AgHF2 (silver bifluoride) (R-3m, no. 166) (on the lattice of NaHF2) was studied in GGA-PBE, where its computed smallest direct gap equals 1.425 eV.

Within mBJ, ordered CdS0.5Se0.5 (P-4m2, no. 115) (+3% biaxial strain in the (110) plane, other dimensions held) is found to have a computed smallest direct gap of 1.916 eV.

LiNbO2 (P63/mmc) (at 16 GPa) was studied in GW (G0W0@PBEsol), where its computed smallest direct gap equals 2.546 eV.

Within rSCAN, GaAlN2 (P3m1) (+1% biaxial strain in the (0001) plane) is found to have a computed smallest direct gap of 3.345 eV.

Experimentally, CdZn3O4 (alloy, P63mc) has a band gap of 2.46 eV (film, near-band-edge luminescence). CdZn3O4 (P-43m) was studied in MS2, where its computed smallest direct gap equals 0.294 eV.

ordered Cd0.5Zn0.5S (P-4m2, no. 115) (at 2 GPa) was studied in GW (G0W0@PBE), where its computed smallest direct gap equals 2.487 eV.

AlBNP (R3m, no. 160) was studied in SCAN, where its computed smallest direct gap equals 2.078 eV.

Within r²SCAN+rVV10, LiInO2 (I41/amd) (+3% biaxial strain in the (001) plane, other dimensions held) is found to have a computed smallest direct gap of 2.876 eV.

Measurements on GaTe0.5Se0.5 (alloy, monoclinic, C2/m) find a band gap of 1.8 eV (nanostructure, photoluminescence). A two-dimensional crystal of ordered GaTe0.5Se0.5 (R3m, no. 160) (1 layer) was studied in PBE+D3, where its computed smallest direct gap equals 1.240 eV.

B2NAs (P-4m2) (at 6 GPa) was studied in B3LYP, where its computed smallest direct gap equals 1.531 eV.

Experiment gives ClFPb (P4/nmm) a band gap of 5.2 eV (single crystal, reflection spectroscopy). Within WC, matlockite ClFPb is found to have a computed smallest direct gap of 3.316 eV.

Within PBEsol0, AgK2P (Cmcm, no. 63) is found to have a computed smallest direct gap of 2.448 eV.

Experiment gives bulk GeO2 (hexagonal, quartz type, P3121) a band gap of 6.6 eV. the alpha-quartz germanium dioxide(0001) surface (P3_121, no. 152) (5.7 Å film) was studied in DFT-LDA, where its computed smallest direct gap equals 2.103 eV.

Within GGA-PBEsol, Ga3NP2 (Imm2, no. 44) is found to have a computed smallest direct gap of 0.288 eV.

Within HSE06 hybrid DFT, Cd4TeSe3 (P-43m) is found to have a computed smallest direct gap of 1.452 eV.

As measured, unstrained SiC (cubic, F-43m) has a smallest direct gap of 6.0 eV (300 K). wurtzite silicon carbide (+1.5% shear strain between [0001] and [11-20]) was studied in GGA-PBEsol, where its computed smallest direct gap equals 3.872 eV.

Measurements on CaMn2Sb2 (P-3m1) find an ordered moment of 2.8 μB (trigonal CaAl2Si2-type, for Mn, neutron diffraction). CaMn2Sb2 (P-3m1, no. 164) was studied in HSE06 hybrid DFT, where its computed smallest direct gap equals 1.934 eV and its maximum atom-resolved spin moment equals 4.353 Bohr magnetons.

A two-dimensional crystal of ordered Sn0.5Ge0.5Se2 (C2/m, no. 12) (2 layers) was studied in DFT-LDA (remark: doubtful: the gap is so narrow that the bands may be crossed or inverted), where its computed smallest direct gap equals 0.239 eV.

Within DFT-LDA, ordered Sn0.5Ge0.5Te (Pmn2_1, no. 31) is found to have a computed smallest direct gap of 0.366 eV.

AlGeHSr (P3m1, no. 156) (+1% biaxial strain in the (0001) plane) was studied in HSE06@PBE, where its computed smallest direct gap equals 1.674 eV.

Experiment gives unstrained ZnGeN2 (Pna21) a band gap of 3.2 eV (powder, diffuse reflectance at room temperature). ZnGeN2 (zinc germanium nitride) (P3m1, no. 156) (on the lattice of ZnSiN2) was studied in PBE0, where its computed smallest direct gap equals 1.658 eV.

When ZnSnSb2 (I-42d) is measured, the band gap is 0.4 eV (chalcopyrite, 298 K). Within HSE06+D3(BJ), ZnSnSb2 (I-42d) is found to have a computed smallest direct gap of 0.577 eV.

When Cu2O (cuprite, Pn-3m) at ambient pressure is measured, the band gap is 2.17 eV. Within rSCAN, Cu2O (Pn-3m) (at 8 GPa) is found to have a computed smallest direct gap of 0.897 eV.

When In0.5Al0.5P (alloy, F-43m) is measured, the smallest direct gap is 2.61 eV (film, 6e+17 carriers per cm³, p-type cladding layer in laser structure, photoreflectance). ordered In0.5Al0.5P (P3m1, no. 156) was studied in HSE06 hybrid DFT, where its computed smallest direct gap equals 2.490 eV.

GeC (R-3m) (+2% uniaxial strain along [1-100]) was studied in HSEsol, where its computed smallest direct gap equals 2.245 eV.

ordered In0.25Al0.75N (Pm, no. 6) was studied in HSE06@PBE, where its computed smallest direct gap equals 3.328 eV.

GeSi5 (P3m1) (at 2 GPa) was studied in GW (G0W0@PBE), where its computed smallest direct gap equals 1.967 eV.

Within r²SCAN+rVV10, Ba3HfO9Ti2 (P4mm, no. 99) is found to have a computed smallest direct gap of 2.327 eV.

Hf2N2S (P-3m1) (at 3 GPa) was studied in HSE06@PBE, where its computed smallest direct gap equals 3.072 eV.

ScAl3N4 (P3m1) was studied in PW91, where its computed smallest direct gap equals 3.097 eV.

Experimentally, unstrained ScN (rock-salt, Fm-3m) has a smallest direct gap of 2.1 eV. Within PBE0, ScN (scandium nitride) (P6_3mc, no. 186) (on the lattice of GaN) is found to have a computed smallest direct gap of 5.106 eV.

Measurements on PbSnO3 (Fd-3m) find a band gap of 2.8 eV (powder, UV-vis diffuse reflectance). PbSnO3 (Amm2) was studied in HSE06 hybrid DFT, where its computed smallest direct gap equals 3.608 eV.